DFT results

Crystal & Space group & System & expt. & Theory & Remark & Result \\
\hline
amorphous Ta2O5 & - & interstitial Ni, mean over sites & - & HSE06 & this method missed its lab check; a learned potential made the glass & vertical CTL (0 → +1) vs. VBM 3.08 eV; vertical trap depth below the conduction band edge for q = 0 → +1 1.80 eV \\
triclinic C$_{8}$HCsN$_{4}$O$_{2}$ & P$\bar{1}$ & - & - & r²SCAN+rVV10 & - & energy separation between the two highest valence bands 0.01 eV \\
rhombohedral AuK$_{2}$Rb$_{3}$P$_{2}$ & R$\bar{3}$m & - & - & r²SCAN+rVV10 shifted to the HSE06 gap & - & n(E ⊥ c) at 589 nm 2.59; refractive index at 589 nm for light polarized along c 3.50 \\
orthorhombic AlErGe & Cmcm & - & - & r2SCAN & - & ⟨q$_{Bader}$⟩(Er) 1.47 e; ⟨q$_{Bader}$⟩(Al) 0.63 e; ⟨q$_{Bader}$⟩(Ge) -2.10 e \\
triclinic ZnCa$_{2}$F$_{8}$ & P$\bar{1}$ & - & - & r2SCAN & - & ⟨V$_{Bader}$⟩(Ca) 11.5 Å3; ⟨V$_{Bader}$⟩(Zn) 8.2 Å3; ⟨V$_{Bader}$⟩(F) 14.4 Å3 \\
HfOs & Pm-3m & 189Os Mössbauer spectrum & - & r2SCAN & - & Os Mössbauer isomer shift with respect to the ¹⁸⁹Ir source -0.70 mm/s; nuclear quadrupole coupling constant of osmium 0.00 mm/s \\
tetragonal La$_{2}$BiO$_{2}$ (101) on hexagonal BaAgSb (10$\bar{1}$2) & - & - & - & r²SCAN+rVV10 & - & smallest cross-interface atomic separation 2.80 Å; interface dipole potential step ΔV -0.25 eV \\
CaMn2As2 & P-3m1 & - & - & r2SCAN & not the ground state & density of electronic states g(E) within roughly 0.2 eV on either side of the Fermi level 0.287 states/eV per atom; spin polarization around the Fermi energy -52.16 %; max. atomic spin moment m$_{s}$ 4.454 Bohr magnetons \\
CrFe5Ni6 & C2/m & neutral Ni-on-Fe antisite (next to 4 Fe and 8 Ni), 24-atom cell, from the pure elements & - & PBEsol & doubtful & E$_{form}$ 0.06 eV \\
rhombohedral Ca$_{3}$SiO$_{5}$ & - & - & density = 3.02 g/cm³ (hatrurite) & r2SCAN & - & energy above the convex hull 64 meV per atom; crystal binding energy relative to isolated atoms 6.03 eV atom⁻¹; D$_{calc}$ 3.05 g cm⁻³ \\
Ni2ZrTe3 & P21/m & - & - & r²SCAN+rVV10 & metallic, and in good metals electrons carry most of the heat & bulk-to-shear modulus ratio 2.01; longitudinal speed of sound 2.81 km s⁻¹; shear wave velocity 1.54 km s⁻¹; v$_{m}$ 1.72 km s⁻¹; θ$_{D}$ 177 K; amorphous limit of the lattice thermal conductivity 0.39 W m-1 K-1 \\
AgCuIn2Te4 & I-42m & - & - & r²SCAN+D3(BJ) & - & calculated min. direct gap 0.263 eV \\
hexagonal Ta$_{3}$CdB$_{8}$ & P6/mmm & - & - & PBEsol & - & cell volume per atom 9.8 Å³ per atom \\
rhombohedral TiAl$_{2}$MgO$_{6}$ & R3 & ε = -3.6% along [0001], all other strain components zero & - & HSE06 & - & frequency of the lowest Γ-point optical mode (negative values denote imaginary frequencies) 268.9 1/cm \\
tetragonal W$_{2}$B & I4$_{1}$/amd & - & W2B (tetragonal, I4/mcm): formation enthalpy = -0.231 eV/atom (298 K) & r2SCAN & - & formation energy per atom -0.24 eV atom⁻¹ \\
monoclinic PtS$_{2}$O$_{8}$ & C2/m & p-type carriers & - & r²SCAN with spin–orbit coupling & The holes are so heavy that they may hop rather than move in bands, which the calculation assumes & highest power factor normalised by the relaxation time at room temperature 13 ×10¹⁰ W/(m K² s); highest power factor normalised by the relaxation time at 600 K 15 ×10¹⁰ W/(m K² s); highest power factor normalised by the relaxation time at 900 K 14 ×10¹⁰ W/(m K² s) \\
tetragonal Ti$_{5}$Ba$_{4}$KO$_{14}$F & P4/mmm & - & - & r2SCAN & - & effective mass of electrons 0.88 m0 \\
CdRhF6 & R-3 & - & - & r2SCAN & - & stiffness coefficient c$_{15}$ 5.5 GPa \\
3R-TaS$_{2}$ & - & - & TaS2 (Fmm2): volume = 35.06 Å³/atom (diffraction) & vdW-DF3-opt2 & - & cell volume per atom 19.2 Å³ per atom \\
hexagonal NbBaO$_{3}$ & P6$_{3}$/mmc & free carriers (electrons) & - & HSE06 with spin–orbit coupling & - & Seebeck coefficient (1e+18 cm⁻³ doping, 300 K) -530 μV/K; Seebeck coefficient (1e+19 cm⁻³ doping, 300 K) -336 μV/K; Seebeck coefficient (1e+20 cm⁻³ doping, 300 K) -171 μV/K; Seebeck coefficient (1e+21 cm⁻³ doping, 300 K) -50 μV/K \\
tetragonal RhMo$_{2}$V$_{3}$ & P4/mmm & - & - & PBEsol & - & frequency of the lowest Γ-point optical mode (negative values denote imaginary frequencies) 85.94 1/cm; phonon-induced electrical resistivity parallel to the basal plane at room temperature 27.99 uOhm cm; phonon-induced electrical resistivity in the c direction at room temperature 42.01 uOhm cm; electron-phonon interaction constant lambda 0.582; electron mean free path at room temperature 5.316 nm \\
bismutocolumbite (NbBiO$_{4}$) & - & Nb 3d level, reference: niobium, in space group 229 & - & r2SCAN & - & binding energy with respect to the top of the valence band 204.58 eV; core-electron binding energy shift (ΔCEBE) 2.28 eV; core-level binding energy shift due to initial-state effects 0.61 eV; final-state contribution to the CLS 1.67 eV \\
orthorhombic Zr$_{6}$Si$_{2}$BC & Amm2 & 2/2 SL & - & r²SCAN-L & - & density of electronic states g(E) within roughly 0.4 eV on either side of the Fermi level 0.690 states/eV per atom \\
Bi2Se3 & C2/m & - & - & r²SCAN+rVV10 & - & calculated monolayer band gap 1.48 eV; calculated E$_{g}$,dir (monolayer) 1.52 eV; calculated energy gap of an isolated layer including spin–orbit effects 0.88 eV \\